First-principles data

| crystal | space group | theory | result | experiment |
|---|---|---|---|---|
| BeGeN₂ | Pna2₁ | HSE06 | electronic contribution to the dielectric constant 4.79; refr. index 2.19; Δn 0.049; normal-incidence reflectance below the band gap 0.139; electronic dipole polarizability 4.90 Å³ per formula unit | - |
| potassium selenocyanate | P2₁/c | HSE06 | electronic contribution to the dielectric constant 2.77; refr. index 1.66; Δn 0.183; normal-incidence reflectance below the band gap 0.062; electronic dipole polarizability 8.24 Å³ per formula unit | - |
| RbIn₅S₈ | C2/m | HSE06 | electronic contribution to the dielectric constant 5.94; refr. index 2.44; Δn 0.104; normal-incidence reflectance below the band gap 0.175; electronic dipole polarizability 50.2 Å³ per formula unit | - |
| Sn₃(BF₄)F₅ | P2₁/c | r2SCAN and r2SCAN+rVV10 | electronic contribution to the dielectric constant 2.88; refr. index 1.70; Δn 0.022; normal-incidence reflectance below the band gap 0.067; electronic dipole polarizability 18.0 Å³ per formula unit; maximum polar-mode LO frequency ωLO 1173 cm⁻¹ | - |
| ErMoO4Br | P-1 | r2SCAN | electronic contribution to the dielectric constant 3.78; ε_ion 6.16; refr. index 1.95; Δn 0.092; normal-incidence reflectance below the band gap 0.103; electronic dipole polarizability 14.0 Å³ per formula unit | - |
| Ca₃SbP | Pnma | HSE06 | electronic contribution to the dielectric constant 7.54; refr. index 2.75; Δn 0.052; normal-incidence reflectance below the band gap 0.217; electronic dipole polarizability 24.8 Å³ per formula unit | - |
| Sr₃BiP | Pnma | r2SCAN and r2SCAN+rVV10 | electronic contribution to the dielectric constant 7.87; ε_ion 9.72; refr. index 2.80; Δn 0.079; normal-incidence reflectance below the band gap 0.225; electronic dipole polarizability 30.6 Å³ per formula unit | - |
| BaCa₂PtO₅ | Immm | HSE06 | electronic contribution to the dielectric constant 4.41; refr. index 2.10; Δn 0.075; normal-incidence reflectance below the band gap 0.126; electronic dipole polarizability 16.1 Å³ per formula unit | - |
| TiSi₂O₆ | C2/c | HSE06 | electronic contribution to the dielectric constant 3.19; lowest Γ-point optical vibrational wavenumber 118 cm⁻¹; highest Γ-point phonon frequency including LO–TO splitting 1208 cm⁻¹ | - |
| SrZn(CO₃)₂ | R3̄ | HSE06 | electronic contribution to the dielectric constant 2.75; refr. index 1.66; Δn 0.182; normal-incidence reflectance below the band gap 0.061; electronic dipole polarizability 10.2 Å³ per formula unit | - |
| Co₂TeO₃ | C2/c | r2SCAN+U and HSE06 | electronic contribution to the dielectric constant 6.73; ε_ion 8.66; refr. index 2.59; Δn 0.615; normal-incidence reflectance below the band gap 0.197; electronic dipole polarizability 13.2 Å³ per formula unit | - |
| zirconia | C2/m | HSE06 | electronic contribution to the dielectric constant 3.74; lowest Γ-point optical vibrational wavenumber 101 cm⁻¹; highest Γ-point phonon frequency including LO–TO splitting 970 cm⁻¹ | ZrO2 (phase not stated): electronic permittivity 4.8 (from refractive index squared) |
| Ca₂HoTaO₆ | P2₁/c | r2SCANh | electronic contribution to the dielectric constant 3.90; lowest Γ-point optical vibrational wavenumber 77 cm⁻¹; highest Γ-point phonon frequency including LO–TO splitting 807 cm⁻¹ | - |
| CuCo₄GaS₈ | F4̄3m | HSE06 | electronic contribution to the dielectric constant 10.1; refr. index 3.18; Δn 0.000; normal-incidence reflectance below the band gap 0.272; electronic dipole polarizability 38.9 Å³ per formula unit | - |
| NaScAs2O7 | C2 | r2SCAN | electronic contribution to the dielectric constant 3.13; refr. index 1.77; Δn 0.029; normal-incidence reflectance below the band gap 0.077; electronic dipole polarizability 14.2 Å³ per formula unit; maximum polar-mode LO frequency ωLO 974 cm⁻¹ | - |
| HfS2 | R-3m | r2SCAN and r2SCAN+rVV10 | electronic contribution to the dielectric constant 7.36; ε_ion 18.1; refr. index 2.71; Δn 0.806; normal-incidence reflectance below the band gap 0.213; electronic dipole polarizability 11.0 Å³ per formula unit | HfS2 (P-3m1): electronic permittivity 6.2 (in the basal plane), refractive index 2.49 |